- YAB (YAl3B4O12) [R32], at 16 GPa: DFT-PBEsol computed band-gap energy 5.54 eV [lab value: YAl3B4O12 (R32) at ambient pressure: optical gap 7.5 eV (ultraviolet transmission cutoff)]
- Sr5SeS4 [C2/m], interstitial S: r2SCAN+rVV10 with HSE06 band edges number of unpaired spins in charge state +2 0.00, number of unpaired spins in charge state +1 1, number of unpaired spins in charge state 0 0.00, number of unpaired spins in charge state -2 0.00
- monoclinic LiAuH$_{2}$S$_{2}$ [Pm, #6], at 3 GPa: DFT-PBEsol relative change in volume ΔV/V$_{0}$ -8.889 %
- hexagonal MgNi$_{6}$As$_{4}$ [P$\bar{6}$m2, #187]: DFT (r2SCAN) shortest Ni–As bond length 2.29 Å, shortest Mg–As bond length 2.81 Å
- BaMgAgAs2 [I-4m2]: DFT (r2SCAN) absolute value of eQV_zz/h at the arsenic nucleus 92.6 MHz, highest zero-field quadrupole resonance frequency of the As nuclei 51.5 MHz
- Mg2Zn2SSe3 [P-421m]: HSE06+BSE reflectance (589 nm) 19.18 %, refractive index at 589 nm 2.558
- tetragonal BiOBr [P4/nmm]: DFT-PBE (remark: it relaxed far from the starting structure; without LO-TO splitting) highest optical phonon frequency at Γ 464 cm-1
- monoclinic Fe$_{4}$Co$_{3}$ [C2/m, #12]: DFT (r2SCAN) shear modulus 109 GPa, E 276 GPa, Poisson ratio 0.26, calculated density 8.30 g/cm^3, modulus of hydrostatic compression 196 GPa, Ranganathan–Ostoja-Starzewski anisotropy index 0.62
- tetragonal CsNa$_{2}$VO$_{4}$ [I$\bar{4}$2m, #121]: PET-MAD-S 1.6 (machine-learned potential) VRH shear modulus G 18.48 GPa, polycrystalline Young's modulus (Hill) 48.89 GPa, elastic stiffness c11 86.50 GPa, elastic stiffness c12 36.38 GPa, elastic stiffness c13 27.38 GPa, elastic stiffness c33 65.08 GPa
- Ti3Rh2Cu2Al [Pmm2], +0.8% biaxial strain in the (001) plane: MACE-MPA-0 (machine-learned potential) atomic volume 14.7 A^3/atom
- tetragonal Ag$_{2}$ZnSiTe$_{4}$ [I$\bar{4}$, #82]: r2SCAN+rVV10 shear modulus 17 GPa, E 46 GPa
- triclinic KH$_{3}$As$_{4}$O$_{12}$ [P1, #1]: DFT (r2SCAN) electron effective mass for density of states calculations 0.56 m_0, effective DOS N$_{c}$ (T = 300 K) 1.1e+19 cm⁻³, energy of the next conduction band above the lowest one 1.31 eV, hole eff. mass 19 m_0, hole DOS mass m$_{dh}$ 20 m_0, valence-band effective DOS at 300 K 2.3e+21 cm⁻³
- triclinic C$_{20}$H$_{28}$Br$_{2}$N$_{8}$ [P$\bar{1}$, #2]: r2SCAN+rVV10 conduction-band effective mass at 22° from [110] 1.7 m_0, conduction-band effective mass at 9° from [1$\bar{1}$0] 3.2 m_0
- monoclinic Y$_{3}$Pd$_{4}$In$_{2}$ [C2/m, #12]: DFT (r2SCAN) lightness (L*) 75, a* (CIELAB colour) 5, color parameter b* 8, CIELAB chroma C* 10
- rhombohedral Ba$_{4}$Nb$_{2}$TeO$_{12}$ [R3m, #160]: DFT (r2SCAN) tellurium electric field gradient (V$_{zz}$) 7.94 ×10²¹ V/m², η$_{Q}$(Te) 0.00
- tetragonal TiW$_{3}$ [P4/mmm, #123]: DFT-PBEsol basal-plane ρλ 6.697 10⁻¹⁶ Ω m², (ρλ)_c 7.477 10⁻¹⁶ Ω m²